Computed values

Formula & Space group & Case & Functional & Result & experiment \\
\hline
monoclinic FeHfCl$_{6}$ & C2/c & - & HSE06 & highest Fe on-site moment magnitude within atom-centered spheres 3.62 Bohr magnetons & - \\
monoclinic RbInP$_{2}$O$_{7}$ & P2$_{1}$/c & temp. 300 K & r2SCAN & frequency at which the normalised accumulated lattice thermal conductivity for 100 nm crystallites reaches 50% 55 1/cm & - \\
orthorhombic Ti$_{6}$Mn$_{5}$Si & Pmmn & (011) surface plane, outermost layer Si, subsurface 2 Ti & r2SCAN & work function φ 3.81 eV & - \\
hexagonal LaNiSb & P6$_{3}$/mmc & (11-20) surface plane, 8.7 Å slab & r2SCAN & surface ionization energy 3.84 eV & - \\
orthorhombic Hf$_{4}$RhN$_{2}$ & Cmcm & - & r2SCAN & reflectance (λ = 450 nm) 40 %; reflectance (λ = 550 nm) 48 %; reflectance (λ = 633 nm) 55 %; reflectance (λ = 650 nm) 56 % & - \\
C15H12N4OS & P-1 & - & r2SCAN+rVV10 & bulk/shear modulus ratio 2.50; P-wave velocity V$_{P}$ 3.73 km/s; v$_{t}$ 1.90 km/s; average sound velocity 2.13 km/s; Θ$_{D}$ 301 K; κ$_{min}$ 0.94 W/m-K & - \\
rhombohedral La$_{2}$Ir$_{5}$B$_{2}$ & R-3m & - & r2SCAN & imaginary part of the dielectric constant due to interband transitions at 3 eV 18; imaginary part of the dielectric constant due to interband transitions at 5 eV 9.5 & - \\
rhombohedral ThZnAsN & R-3m & - & HSE06 & electron Fermi-surface complexity factor calculated with the HSE06 hybrid functional 1; HSE06 conduction-band effective mass in the light-mass direction 0.31 m_0; HSE06 conduction-band effective mass in the heavy-mass direction 0.55 m_0; smallest HSE06-calculated vertical energy difference between the electron band and the next band near the CB edge 0.38 eV; assured electron complexity factor (HSE06) 1; assured HSE06 electron DOS effective mass 0.44 m_0 & - \\
rhombohedral In$_{2}$Ta$_{3}$S$_{6}$ & R32 & - & r2SCAN & nearest-neighbour Ta–S distance 2.47 angstrom; nearest-neighbour In–S distance 2.84 angstrom & - \\
cubic Lu$_{2}$RhIr & Fm-3m & - & r2SCAN & unscreened Drude plasma energy 4.16 eV; lowest plasmon excitation energy 11.84 eV; plasmonic quality factor −ε$_{1}$/ε$_{2}$ at 633 nm 0.96; total solar absorptance of an opaque surface 36 %; visible light transmittance of a 10 nm film 46 %; average interband dielectric loss factor ε″ over the 800–2500 nm band 52 & - \\
Cr5O12 & Pbcn & - & r2SCAN+U & elastic constant C$_{44}$ 57.8 GPa; elastic constant C$_{55}$ 52.4 GPa; elastic constant C$_{66}$ 45.4 GPa & - \\
akermanite Ca$_{2}$MgSi$_{2}$O$_{7}$ & - & - & LDA & elastic stiffness constant C$_{33}$ 169 GPa; elastic stiffness constant C$_{44}$ 28.4 GPa; elastic stiffness constant C$_{66}$ 62.1 GPa & C33 = 151 GPa (295 K, piezoelectric resonance), C44 = 30 GPa (295 K, piezoelectric resonance), C66 = 54 GPa (295 K, piezoelectric resonance) \\